| Formula | Symmetry | Case | measured | Method | Remark | Result |
|---|---|---|---|---|---|---|
| Rb2Ag(CN)2 | P-1 | - | - | r²SCAN | - | ρ 3.00 g/cm^3; E_hull (compound itself excluded from the hull) 306 meV atom⁻¹; energy of cohesion 4.26 eV atom⁻¹ |
| orthorhombic Al1 Ba1 Po5 Sc1 Sr1 | Cmc21 | - | - | r²SCAN | - | ρ 6.80 g/cm^3; E_hull (compound itself excluded from the hull) 24 meV atom⁻¹; energy of cohesion 3.69 eV atom⁻¹ |
| MnFeNi6 | P4/mmm | - | - | PET-OMat-S (machine-learned potential) | - | G_Hill 93.05 GPa; Young's modulus (Voigt–Reuss–Hill average) 238.0 GPa; C11 334.4 GPa; C12 63.46 GPa; C13 142.7 GPa; C33 249.8 GPa |
| cubic Cd3 O4 Zn1 | Pm-3m | - | - | DFT-LDA | doubtful | electronic density of states near the Fermi level (within about 0.4 eV) 0.041 states/eV per atom |
| hexagonal Bi1 F6 Tl1 | P-6m2 | - | - | r²SCAN | - | calculated energy gap 1.8 eV |
| (211)-oriented CsCl-type ScZn surface | - | - | - | GGA-PBE | - | surface energy γ 1.4 J/m² |
| zinc telluride | - | - | bulk modulus 51 GPa (zincblende) | GGA-PBEsol | - | K0 52 GPa |
| SnSiS3 | C2/c | - | - | r²SCAN+rVV10 | - | net magnetic moment μ 0.0 Bohr magnetons per atom |
| Rb6Zn2O5 | C2/m | - | - | r²SCAN+rVV10 | - | calculated energy gap 1.8 eV |
| tetragonal barium peroxide | I4/mmm | +1.5% shear, axes [110] and [001] | - | PET-MAD-S 1.6 (machine-learned potential) | - | energy difference ΔE with respect to the unstrained lattice 0.364 meV atom⁻¹; τ 0.472 GPa |
| trigonal Cd2 Mg1 Te3 | P3m1 | - | - | PET-OMAD-S (machine-learned potential) | - | C44 9.96 GPa; νH 0.361; speed of sound (longitudinal, polycrystalline) 3.245 km/s; S-wave velocity of the polycrystalline material 1.515 km/s; θD from elastic constants 156.9 K |
| CdInGaTe4 | I-4 | - | - | PET-OMAD-S (machine-learned potential) | - | E_form -0.3 eV atom⁻¹ |
| spinel cadmium orthosilicate | - | - | - | HSE | - | calculated direct band gap 2.88 eV; ρ 6.41 g/cm^3; E_hull (compound itself excluded from the hull) 147 meV atom⁻¹ |
| orthorhombic Lu2 Mn1 Pt2 | Immm | - | - | GGA-PBEsol | - | ρ 13.74 g/cm^3; density of states at the Fermi level 0.70 per eV per atom |
| monoclinic titanium dioxide | C2/m | - | TiO2 (tetragonal): band gap 3.05 eV | an optimally tuned hybrid | - | calculated energy gap 4.9 eV |
| demicheleite-(Cl) (bismuth sulfochloride) | - | - | band gap 1.89 eV (experimental value quoted from Springer Materials) | HSE | - | calculated direct band gap 2.65 eV |